Computed values

r²SCAN gives Al1 Fe3 Mn4 [Fmmm] a largest atomic moment of 3.49 μB, a magnetisation of 0.53 T and a size of the spin polarisation at Fermi level of 9 %.
r²SCAN gives Bi1 Cl5 O20 Rb2 [P-1] an electron mass (at 10° from [110]) of 22 m_e.
r²SCAN predicts that Ca1 O3 Sn1 [Imma] has a bulk over shear modulus of 2.07, a longitudinal sound speed of 7.10 km/s, a transverse sound speed of 3.85 km/s, a mean sound speed of 4.29 km/s, a Debye temperature of 551 K and a minimum lattice thermal conductivity of 1.5 W/(m K). Measurements on Ca1 O3 Sn1 (orthorhombic, Pnma) find a longitudinal speed of sound of 6.97 km/s (polycrystal). Measurements on Ca1 O3 Sn1 (perovskite structure, Pnma) find a transverse speed of sound of 3.87 km/s (polycrystal).
r²SCAN gives Ga1 Mn1 Pt5 [P4/mmm] a bulk modulus of 196 GPa.
r2SCAN+rVV10 gives a randomly mixed alloy of Pb₀.₈₆₇Ge₀.₁₃₃Se [Fm-3m] a mean nearest neighbour distances (Pb–Se) of 3.07 Å and a mean nearest neighbour distances (Ge–Se) of 2.96 Å.
r²SCAN gives Cd2 Hg2 S5 Zn1 [I-4m2] (-1% equibiaxial strain in (001)) (remark: without LO-TO splitting) a highest zone-center phonon of 300 cm⁻¹.
r2SCAN+rVV10 gives Hg4 S1 Se2 Te1 [I-42m] a field gradient Vzz (Te) of -2.99 ×10²¹ V/m², a field gradient's asymmetry (Te) of 0.00, a field gradient Vzz (Se) of -1.14 ×10²¹ V/m², a field gradient's asymmetry (Se) of 0.00, a field gradient Vzz (S) of 1.96 ×10²¹ V/m² and a field gradient's asymmetry (S) of 0.00.
r²SCAN predicts that CeN [Fm-3m] has a shear modulus of 79.7 GPa, a Young's modulus of 196 GPa, a Poisson ratio of 0.23, a density of 7.81 g/cm³, a hydrostatic bulk modulus of 123 GPa and a universal anisotropy index of 0.01. Measurements on it find a density of 8.09 g/cm³ (cubic, theoretical density) and a bulk modulus of 156 GPa (with its pressure derivative fixed at 4, at room temperature, by x-ray diffraction under pressure, on a powder).
r2SCAN+rVV10 predicts that Ge1 Rb1 Sc1 Te3 [P2₁/m] has a field gradient Vzz (Rb) of -2.69 ×10²¹ V/m², a field gradient's asymmetry (Rb) of 0.17, a quadrupole coupling size (Rb) of 8.67 MHz, a highest NQR line (Rb) of 4.36 MHz, a field gradient Vzz (Sc) of -0.72 ×10²¹ V/m² and a field gradient's asymmetry (Sc) of 0.67.
r2SCAN with HSE06 band edges predicts that Ti on Ta's site in BiTa7O19 [P-6c2] (site 12l at 0.03 0.33 0.16) has a zero phonon line (electron capture at charge 0) of 3.51 eV, a relaxation energy (electron capture at charge 0) of 1.17 eV, a mean phonon energy (electron capture at charge 0) of 62 meV, a lower bound on the Huang Rhys factor (electron capture at charge 0) of 18.8, a classical barrier to nonradiative capture (electron capture at charge 0) of 1.16 eV and an emission peak if radiative (electron capture at charge 0) of 2.33 eV.
r²SCAN predicts that O8 Pa1 Pu2 [P1] has a nearest neighbours (Pu–O) of 1.85 Å and a nearest neighbours (Pa–O) of 2.02 Å.
r2SCAN with HSE06 band edges predicts that substitutional Li on the Ca site in titanite-type CaGe₂O₅ [C2/c] (remark: further charges may be stable) has a transition level above valence band (0/-1) of 1.39 eV and a transition level below conduction band (0/-1) of 3.23 eV.
r²SCAN gives Cu1 Pd1 Pt1 Sb1 [F-43m] a mean Bader basin volume (Pd) of 16.1 Å³, a mean Bader basin volume (Pt) of 19.2 Å³, a mean Bader basin volume (Cu) of 11.5 Å³ and a mean Bader basin volume (Sb) of 16.6 Å³.
r²SCAN gives Cu1 Ga4 Ni5 [P4/mmm] a plasma frequency of 5.87 eV, a rms Fermi velocity of 6.12 ×10⁵ m/s, a resistivity times mean free path of 9.10 ×10⁻¹⁶ Ω m², a lowest plasma frequency of 4.86 eV, a highest plasma frequency of 6.32 eV and a resistivity times mean free path along best axis of 7.78 ×10⁻¹⁶ Ω m².
r2SCAN+rVV10 predicts that As6 Ba3 La2 U1 [C2/m] has a mean Bader charge (Ba) of 1.31 e, a mean Bader charge (La) of 1.68 e, a mean Bader charge (U) of 1.75 e and a mean Bader charge (As) of -1.51 e.
r2SCAN+rVV10 gives O1 S3 V2 [C2/m] a formation energy of -1.38 eV per atom.